DFT results

Crystal & Space group & System & measured & Theory & Remark & Result \\
\hline
MgPd3Au4 & C222 & - & - & r²SCAN & - & states at Fermi level with spin-orbit coupling 0.36 per eV per atom \\
Mg2ZnN2 & C2/m & - & - & HSE & - & electronic permittivity 4.92; refractive index 2.22; birefringence 0.320; reflectance below the gap 0.143; electronic polarisability 8.97 Å³ per formula unit \\
FrYS4 & P4/nbm & - & - & r2SCAN+rVV10 shifted to the HSE06 gap & - & refractive index at long wavelengths 2.33; electronic permittivity 5.41; refractive index at 589 nm 2.45; birefringence at long wavelengths 0.263; birefringence at 589 nm 0.308; onset of direct absorption at 1 per μm 3.18 eV \\
Ti6BN3 & P21/m & - & - & r²SCAN & - & resistivity times mean free path along worst axis 49.7 ×10⁻¹⁶ Ω m² \\
C22H30N4O12Zn3 & P-1 & - & - & r2SCAN with spin–orbit coupling & - & r2SCAN gap with the coupling 2.53 eV \\
Sr2SnPbO6 & C2/m & - & - & r²SCAN & - & density 7.027 g/cm³; mean distance to the nearest neighbour 2.161 Å; lattice constant a 10.08 Å; lattice constant b 5.829 Å; lattice constant c 5.891 Å; β of the conventional cell 125.4 ° \\
InAlPAs & P3m1 & uniaxial strain ε = -1.5% along [1-100] & - & r2SCAN+D3(BJ) & - & mean electron mass 0.37 electron masses \\
Ta2VF12 & P-1 & - & - & r2SCAN+U+rVV10 & - & bulk modulus 23 GPa \\
BaAg4In2Al & R-3m & - & - & r²SCAN & - & shear modulus 14.8 GPa; Young's modulus 40.6 GPa; Poisson ratio 0.38; density 7.29 g/cm³; hydrostatic bulk modulus 52.9 GPa; universal anisotropy index 4.2 \\
Rh5Cd & P4/mmm & +2.4% uniaxial deformation along [110], cell otherwise fixed & - & WC & - & density of states within about 0.2 eV of the Fermi level 1.386 states/eV per atom \\
Ge3TeSe2 & Cmc21 & - & - & r2SCAN+rVV10 & - & volume 30.7 Å³ per atom \\
CsGdHgSe3 & Cmcm & - & - & LDA & in its own antiferromagnetic order & net moment 0.00 μB per atom \\
Ta15Ru & Pm-3m & - & - & r²SCAN & - & reflectance (450 nm) 49 %; reflectance (550 nm) 48 %; reflectance (633 nm) 52 %; reflectance (650 nm) 53 % \\
Sn2Pt2S7Te & Cm & shear strain of +5.4% between the [001] and [010] directions & - & GGA-PBEsol & - & lowest optical phonon at the zone centre (negative if imaginary) 65.49 cm⁻¹ \\
Rb2PbS2 & P21/c & - & - & r2SCAN+rVV10 shifted to the HSE06 gap & - & theoretical onset above band gap 0.48 eV; onset of direct absorption at 10 per μm 3.15 eV; direct absorption at 589 nm 0.00 per μm; efficiency of an ideal solar cell 0.5 μm thick by direct absorption 8.4 % \\
CrZrSnO6 & P42nm & - & - & r2SCAN+U & - & gap slope with pressure 19.7 meV/GPa; theoretical gap slope with log volume -4.34 eV; log moment slope with log volume 0.70; hydrostatic bulk modulus 220 GPa \\
Ti3Ni2Rh & P4/mmm & - & - & r²SCAN & - & permittivity at 633 nm (ε1) 2.9; permittivity at 633 nm (ε2) 10 \\
Sr3CoNbO7 & P1 & - & - & r2SCAN+U & - & volume 13.6 Å³ per atom \\
gadolinium scandate & Pnma & uniaxial strain ε = -2% along [001] & unstrained GdScO3 (Pnma): highest zone-centre phonon = 669 cm⁻¹ (single crystal, polarized Raman scattering at room temperature) & MACE-MPA-0 (machine-learned potential) & without LO-TO splitting & top optical phonon 637 cm⁻¹ \\
Fe5Si & P-3m1 & +1% biaxial strain in the (0001) plane & - & PET-OMat-S (machine-learned potential) & - & energy relative to the unstrained cell 2.677 meV/atom; mean in-plane stress, positive in tension 3.773 GPa \\
Ni6GeSb & P4/mmm & - & - & r²SCAN & - & plasma frequency 3.08 eV; rms Fermi velocity 3.11 ×10⁵ m/s; resistivity times mean free path 17.2 ×10⁻¹⁶ Ω m²; lowest plasma frequency 2.76 eV; highest plasma frequency 3.23 eV; resistivity times mean free path along best axis 15.7 ×10⁻¹⁶ Ω m² \\
V8O15 & P-1 & uniaxial strain ε = +0.75% along [010] & V8O15 (P-1): a = 5.431, b = 7.015, c = 13.147 Å (single crystal, single-crystal X-ray diffraction, on the paper's own axes) & r²SCAN & - & lattice constant a 5.410 Å; lattice constant b 7.043 Å; lattice constant c 13.11 Å; density 4.707 g/cm³; mean distance to the nearest neighbour 1.856 Å; shortest distance from V to its first shell of neighbours 1.727 Å \\
magnesium metagermanate & P4mm & - & MgGeO3 (phase not stated): formation enthalpy = -1208.3 kJ/mol, or -2.5046 eV/atom (298 K) & GGA-PBEsol & doubtful: it includes the strain energy of another functional's geometry & energy of formation -1.85 eV per atom \\
Nb6CoGa2 & P-62m & - & - & r²SCAN & - & elastic constant (C11) 301 GPa; elastic constant (C12) 122 GPa; elastic constant (C13) 137 GPa; elastic constant (C33) 277 GPa; elastic constant (C44) 89.0 GPa \\
MnGaB & Cmcm & - & - & r²SCAN & the magnetic order is undecided & largest atomic moment 2.50 μB; magnetisation 0.71 T; size of the spin polarisation at Fermi level 4 %; lead of parallel spins over the best other order 2 meV per magnetic atom \\
LaY3N4 & P2/c & - & - & r²SCAN & - & energy of formation -1.81 eV per atom \\
Fe2NiGe2 & Pmma & - & - & r²SCAN & - & net moment 0.00 μB per atom \\
Cd2BeO3 & Cmc21 & interstitial O & - & r2SCAN with HSE06 band edges & - & zero phonon line (electron capture at charge +1) 1.36 eV; relaxation energy (electron capture at charge +1) 0.69 eV; mean phonon energy (electron capture at charge +1) 97 meV; lower bound on the Huang Rhys factor (electron capture at charge +1) 7.2; classical barrier to nonradiative capture (electron capture at charge +1) 0.16 eV; emission peak if radiative (electron capture at charge +1) 0.67 eV \\
MnSb2O6Se & C2/c & - & - & r2SCAN+U & - & mean Bader charge (Mn) 1.56 e; mean Bader charge (Sb) 1.94 e; mean Bader charge (O) -1.24 e; mean Bader charge (Se) 1.99 e \\
alpha-sodium disulfide & P-62m & holes & - & r2SCAN with spin–orbit coupling & The undoped crystal's own electrons and holes change the coefficient by 10 μV/K or more up to 10¹⁸ per cm³ at 900 K, and the second set's often at heavier doping and lower temperature too. Those values hang on the gap, and on giving electrons and holes the same relaxation time. r2SCAN usually makes a gap too narrow. HSE06 gives these bands a gap of 1.89 eV & Seebeck coefficient at 300 K (doping 1e+18 per cm³) 573 μV/K; Seebeck coefficient at 300 K (doping 1e+19 per cm³) 378 μV/K; Seebeck coefficient at 300 K (doping 1e+20 per cm³) 203 μV/K; Seebeck coefficient at 300 K (doping 1e+21 per cm³) 76 μV/K \\
MgCdZn2Se3S & Cm & - & - & MACE-MPA-0 (machine-learned potential) & - & shear modulus (Hill average) 18.85 GPa; Young's modulus (Hill average) 50.25 GPa; highest zone-centre vibration of the computed cell 316.1 cm⁻¹; energy of mixing from MgCdZn2S4 and MgCdZn2Se4 in the R3m structure -3.663 meV/atom; Poisson's ratio (Hill average) 0.333; longitudinal speed of sound in a polycrystal 4.129 km/s \\
Sc4Ge2N & I4/mmm & - & - & r²SCAN & - & interband ε2 (0.5 eV) 29; interband ε2 (0.75 eV) 21; interband ε2 (1 eV) 15; interband ε2 (1.25 eV) 13; interband ε2 (1.5 eV) 15; interband ε2 (2 eV) 18 \\